TiNb₅ in Cmmm, P = 2.5 GPa by r2SCAN => lowest ω_opt(Γ) (< 0 if imaginary) 92.36 cm-1
V₂PtS₄Se₂ in C2/m by HSE06+D3(BJ) => E_form -0.84 eV atom⁻¹
Y2SeS2 in P-3m1 by HSE06 => calculated direct gap Eg^dir 2.96 eV, calculated electronic band gap Eg with SOC included 2.64 eV
Bi₆SeO₁₂ in R3̄, substitutional N on the O site (NO), 18f site at (0.04, 0.16, 0.89), in equilibrium with the host's decomposition products by r²SCAN with HSE06 band edges => formation energy at the VBM for charge state +3 0.70 eV, formation energy at the VBM for charge state +2 1.40 eV, formation energy at the VBM for charge state 0 3.90 eV, formation energy at the VBM for charge state -1 5.58 eV
Zn5SSe3Te in R3m, (11-20) surface, 8.0 Å film by HSE06 => calculated minimum direct energy gap 2.730 eV
stannite-type Cu₂MgSnS₄ by r²SCAN + SOC => VB spin splitting 1 meV, valence-band spin-splitting coefficient α 0.10 eV Å, spin splitting of the conduction band 0.00 meV, spin-splitting parameter α of the conduction band 0.11 eV Å
perovskite SrFeO₃, (110) in-plane biaxial strain of +1.5% by HSE06 => lowest ω_opt(Γ) (< 0 if imaginary) 142.0 cm-1
arsenopyrite-type CoSb₂, hole transport by r²SCAN + SOC (remark: The undoped crystal's own electrons and holes change the coefficient by 10 μV/K or more up to 10²⁰ per cm³ at 300 K, up to 10²⁰ at 600 K and up to 10²¹ at 900 K, and the second set's often at heavier doping and lower temperature too. Those values, of which some even have their sign reversed, hang on the overlap, and on giving electrons and holes the same relaxation time. HSE06 gives these bands no gap) => maximum PF/τ at room temperature 7.0 ×10¹⁰ W/(m K² s), maximum PF/τ at 600 K 14 ×10¹⁰ W/(m K² s), maximum PF/τ at 900 K 17 ×10¹⁰ W/(m K² s)
L12 FePd₃ in Pm3̄m by revTPSS => spin magnetic moment of Fe 3.37 μ_B, spin magnetic moment of Pd 0.36 μ_B; vs observed: ordered moment = 3 μB (for Fe, a preliminary value, reduced to 0 K, by neutron diffraction, on an ordered as-cast sample), ordered moment = 0.42 μB (ordered, for Pd)
Sr(SCN)₂ in C2/c, Sr vacancy (VSr) by HSE06 (remark: further charges may be stable) => (2−/0) defect level above the top of the valence band 1.41 eV, (2−/0) defect level below the bottom of the conduction band 3.60 eV
CsDyS₂ in R3̄m by r²SCAN+rVV10 => √⟨u_c²⟩ of Cs at 298 K 0.112 Å, rms displacement of Cs perpendicular to c at 298 K 0.129 Å, √⟨u_c²⟩ of Dy at 298 K 0.091 Å, rms displacement of Dy perpendicular to c at 298 K 0.083 Å, √⟨u_c²⟩ of S at 298 K 0.092 Å, rms displacement of S perpendicular to c at 298 K 0.092 Å
ordered TaNiGe₀.₅Si₀.₅ in Pmc2₁ by r2SCAN => second-order elastic constant C44 80.0 GPa, second-order elastic constant C55 102 GPa, second-order elastic constant C66 137 GPa
Sc₂Co₂Si in C2/c by r2SCAN => antiferromagnetic transition temperature 176 K, mean-field critical temperature 366 K, TCW 127 K
CdTeBr6 in C2/m by r²SCAN+rVV10 => average electron effective mass 1.40 m0
CaIn on top of a-Al₂O₃ by r2SCAN (remark: a learned potential made the glass) => metal work function after separation from the dielectric 2.76 eV, rigid work of separation 2.30 J/m2
Rh2WO6 in P42/mnm, electrons by r²SCAN + SOC (remark: The undoped crystal's own electrons and holes change the coefficient by 10 μV/K or more up to 10¹⁹ per cm³ at 300 K, up to 10²⁰ at 600 K and up to 10²⁰ at 900 K, and the second set's often at heavier doping and lower temperature too. Those values hang on the gap, and on giving electrons and holes the same relaxation time. r2SCAN usually makes a gap too narrow. HSE06 gives these bands a gap of 1.21 eV) => maximum PF/τ at room temperature 6.0 ×10¹⁰ W/(m K² s), maximum PF/τ at 600 K 22 ×10¹⁰ W/(m K² s), maximum PF/τ at 900 K 37 ×10¹⁰ W/(m K² s)